| Crystal | Symmetry | System | Method | Result | experimental value |
|---|---|---|---|---|---|
| Pt(111)/LaPO4(001) interface | - | - | r2SCAN+rVV10 | interfacial distance 2.00 Å | - |
| Ag2CdGeSeTe3 | Cm | (010) surface, 4.4 Å film | HSE06 | γ_surf 0.26 J/m² | - |
| RbLuMnSe3 | Cmcm | - | r2SCAN+rVV10 | formation enthalpy -1.63 eV per atom | - |
| Mg2(BO3)F | Pnma | N on O's site, site 4c at 0.24 0.25 0.0 | r2SCAN with HSE06 band edges | emission FWHM at 300 K for electron capture in charge state 0 0.91 eV | - |
| Cr5S8 | C2/m | (11-1) surface, ending in S over S and Cr | r²SCAN | vacuum work function 5.65 eV | - |
| AgIn3P2Se2 | P-4m2 | P antisite on the Se site | r2SCAN+rVV10 with HSE06 band edges | transition level ε(1+/0) measured from the VBM 0.03 eV; transition level ε(1+/0) measured down from the CBM 0.91 eV; transition level ε(0/1-) measured from the VBM 0.46 eV; transition level ε(0/1-) measured down from the CBM 0.48 eV | - |
| BaY2Rh9 | R-3m | - | r²SCAN | plasma energy ħω_p 3.50 eV; vF,rms 3.00 ×10⁵ m/s; λ × ρ0 13.1 ×10⁻¹⁶ Ω m²; minimum plasma energy ħω_p 3.19 eV; maximum plasma energy ħω_p 3.64 eV; resistivity × MFP along the best axis 12.8 ×10⁻¹⁶ Ω m² | - |
| ZnFeF4 | Cmmm | - | r2SCAN+U shifted to the HSE06 gap | optical absorption edge at 1 μm⁻¹ (direct transitions only) 4.85 eV; calculated E_onset − Eg 2.00 eV; optical absorption edge at 10 μm⁻¹ (direct transitions only) 7.18 eV; 589 nm absorption coefficient due to k-conserving transitions 0.00 per μm; ideal solar conversion efficiency of a 0.5 micron thick PV cell without phonon-assisted absorption 0.0 % | - |
| ZnBeTe2 | P-4m2 | holes | HSE06 with spin–orbit coupling | S at carrier concentration 1e+18 cm⁻³ and T = 600 K 521 μV/K; S at carrier concentration 1e+19 cm⁻³ and T = 600 K 330 μV/K; S at carrier concentration 1e+20 cm⁻³ and T = 600 K 166 μV/K; S at carrier concentration 1e+21 cm⁻³ and T = 600 K 56 μV/K | - |
| RbCu2TaSe4 | Ama2 | - | r2SCAN and r2SCAN+rVV10 | refractive index for light polarized along the a axis 2.303; refractive index nb (E ∥ b) 2.235; refractive index nc (E ∥ c) 2.457 | - |
| strontiohurlbutite (SrBe2(PO4)2) | - | - | r²SCAN | E_hull 0.0 meV atom⁻¹; crystal binding energy relative to isolated atoms 5.92 eV per atom; density ρ 3.24 g/cc | density 3.244 g/cm³ (strontiohurlbutite, calculated from X-ray cell, X-ray diffraction) |
| NaCl-type ZnS | - | - | HSE06 | calculated smallest valence-to-conduction band separation at the same k-point 3.45 eV | ZnS (zincblende, F-43m): band gap 3.68 eV (300 K) |
| NaCl-type InTe | - | uniaxial strain ε = -3% along [111] | r²SCAN | lattice parameter along the a axis 6.213 Å; density ρ 6.722 g/cc; mean nearest-neighbor separation 3.106 Å; minimum first-shell coordination distance d_min of In 3.106 Å; longest In–X distance (X = first-shell neighbor) 3.106 Å; avg. transverse strain εT 1.085 % | unstrained InTe (Fm-3m): a = 6.177 Å (298 K); unstrained InTe (tetragonal, I4/mcm): density 6.29 g/cm³ |
| Rb2HgSnSe4 | I-42m | - | LDA | C13 13.71 GPa; C33 66.50 GPa; C44 12.72 GPa; Hill-averaged Poisson ratio 0.265; longitudinal acoustic velocity (polycrystalline average) 2.807 km s⁻¹; transverse elastic wave velocity in the polycrystal 1.586 km s⁻¹ | - |
| HfCo4In | F-43m | - | r²SCAN | absorption cross section per unit volume of a small sphere in water from 400 to 700 nm 13 μm²/μm³; absorption cross section per unit volume of a small sphere in water from 700 to 1350 nm 3.5 μm²/μm³ | - |
| Y3AlN4 | Pmn2_1 | - | r²SCAN | volume 13.7 Å³/atom | - |